DFT results

Calculations on Li<sub>2</sub>Pt<sub>3</sub>Sb<sub>2</sub> in No. 160 with r2SCAN yield an energy above hull (E<sub>hull</sub>) of 57 meV/atom, an atomization energy per atom of 4.22 eV atom⁻¹, an electronic DOS g(E<sub>F</sub>) of 0.43 per eV per atom, an unrenormalised electronic heat capacity coefficient of 7.14 mJ/(mol K²), a ρ<sub>calc</sub> of 11.55 g/cc and an E<sub>form</sub> (SOC) of -0.565 eV atom⁻¹.
With r2SCAN, we obtain for La5Rh2In2 in Cmce an energy above hull (E<sub>hull</sub>) of 82 meV/atom, an atomization energy per atom of 4.53 eV atom⁻¹, an electronic DOS g(E<sub>F</sub>) of 0.71 per eV per atom, an unrenormalised electronic heat capacity coefficient of 15.12 mJ/(mol K²) and a ρ<sub>calc</sub> of 7.05 g/cc.
Calculations on CdAu<sub>2</sub>SnSeS<sub>3</sub> in No. 8 with r²SCAN+rVV10, harmonic, at constant volume yield a C<sub>v</sub> (r2SCAN, harmonic, T = 298 K) of 186.4 J/(mol K).
Calculations on SrPd2InGa in P4/nmm with r2SCAN yield an energy above hull (E<sub>hull</sub>) of 20 meV/atom, an atomization energy per atom of 3.79 eV atom⁻¹, an electronic DOS g(E<sub>F</sub>) of 0.48 per eV per atom, an unrenormalised electronic heat capacity coefficient of 5.70 mJ/(mol K²) and a ρ<sub>calc</sub> of 7.51 g/cc.
Calculations on HfRh in No. 51 with PBEsol+DMFT yield an electronic specific heat coefficient C<sub>el</sub>/T of 4.040 mJ/(mol K²). Experimentally, HfRh (phase not stated) has a Sommerfeld coefficient of 2.5 mJ/(mol K²) (annealed 2 h at 1300 C, low-temperature specific heat).
Calculations on Y<sub>3</sub>Zn in No. 63 with r2SCAN yield an energy above hull (E<sub>hull</sub>) of 31 meV/atom, an atomization energy per atom of 3.63 eV atom⁻¹, an electronic DOS g(E<sub>F</sub>) of 0.82 per eV per atom, an unrenormalised electronic heat capacity coefficient of 7.76 mJ/(mol K²) and a ρ<sub>calc</sub> of 4.82 g/cc.
With PBEsol+DMFT, we obtain for NbMoSe<sub>3</sub>Te in No. 156 an electronic specific heat coefficient C<sub>el</sub>/T of 13.374 mJ/(mol K²).
With PBEsol+DMFT, we obtain for TiAlB4 in P6/mmm (1 + 1 superlattice) an electronic specific heat coefficient C<sub>el</sub>/T of 4.548 mJ/(mol K²).
With r2SCAN, we obtain for LiCaMgGa in No. 216 an energy above hull (E<sub>hull</sub>) of 0.0 meV/atom, an atomization energy per atom of 2.36 eV atom⁻¹, an electronic DOS g(E<sub>F</sub>) of 0.24 per eV per atom, an unrenormalised electronic heat capacity coefficient of 2.28 mJ/(mol K²) and a ρ<sub>calc</sub> of 2.73 g/cc.
Calculations on delta-platinum dibismuthide (PtBi2) with r²SCAN+rVV10 yield an energy above hull (E<sub>hull</sub>) of 0.0 meV/atom, an atomization energy per atom of 4.01 eV atom⁻¹, an electronic DOS g(E<sub>F</sub>) of 0.42 per eV per atom, an unrenormalised electronic heat capacity coefficient of 2.97 mJ/(mol K²), a ρ<sub>calc</sub> of 12.83 g/cc and an E<sub>form</sub> (SOC) of -0.196 eV atom⁻¹. Experimentally, PtBi2 (Pa-3) has a Sommerfeld coefficient of 2.001 mJ/(mol K²) (by relaxation calorimetry, on a single crystal). Experimentally, PtBi2 (pyrite, Pa-3) has a density of 13.526 g/cm³ (298 K).
With r²SCAN+rVV10, we obtain for 3R-WS2 in R3m a phonon entropy S<sub>ph</sub>(50 K) of 4.8 J/(mol K), a phonon entropy S<sub>ph</sub>(100 K) of 16.5 J/(mol K), a phonon entropy S<sub>ph</sub>(200 K) of 43.8 J/(mol K), a phonon entropy S<sub>ph</sub>(298 K) of 66.9 J/(mol K), a phonon entropy S<sub>ph</sub>(600 K) of 114.6 J/(mol K) and a phonon entropy S<sub>ph</sub>(1000 K) of 151.8 J/(mol K). When WS2 (tungstenite, P63/mmc) is measured, the standard entropy is 67.8 J/(mol K) (298.15 K).
Calculations on Zr3Co2RuGa3 in P-62m with r2SCAN yield an energy above hull (E<sub>hull</sub>) of 26 meV/atom, an atomization energy per atom of 5.16 eV atom⁻¹, an electronic DOS g(E<sub>F</sub>) of 0.56 per eV per atom, an unrenormalised electronic heat capacity coefficient of 11.97 mJ/(mol K²) and a ρ<sub>calc</sub> of 8.12 g/cc.
With PBEsol+DMFT, we obtain for La<sub>2</sub>CoAg in No. 11 (uniaxial strain ε = -1.5% along [010]) an electronic specific heat coefficient C<sub>el</sub>/T of 8.044 mJ/(mol K²).
Calculations on LaAg<sub>2</sub>Au<sub>4</sub> in No. 139 with r2SCAN yield an energy above hull (E<sub>hull</sub>) of 12 meV/atom, an atomization energy per atom of 3.81 eV atom⁻¹, an electronic DOS g(E<sub>F</sub>) of 0.51 per eV per atom, an unrenormalised electronic heat capacity coefficient of 8.40 mJ/(mol K²), a ρ<sub>calc</sub> of 13.41 g/cc and an E<sub>form</sub> (SOC) of -0.473 eV atom⁻¹.
With PBEsol+DMFT, we obtain for TiCo7 in P-6m2 an electronic specific heat coefficient C<sub>el</sub>/T of 55.320 mJ/(mol K²).
Calculations on ordered Ba<sub>0.75</sub>Ca<sub>0.25</sub>Au in No. 123 with r2SCAN yield an energy above hull (E<sub>hull</sub>) of 41 meV/atom, an atomization energy per atom of 3.50 eV atom⁻¹, an electronic DOS g(E<sub>F</sub>) of 0.73 per eV per atom, an unrenormalised electronic heat capacity coefficient of 3.44 mJ/(mol K²), a ρ<sub>calc</sub> of 8.71 g/cc and an E<sub>form</sub> (SOC) of -0.752 eV atom⁻¹.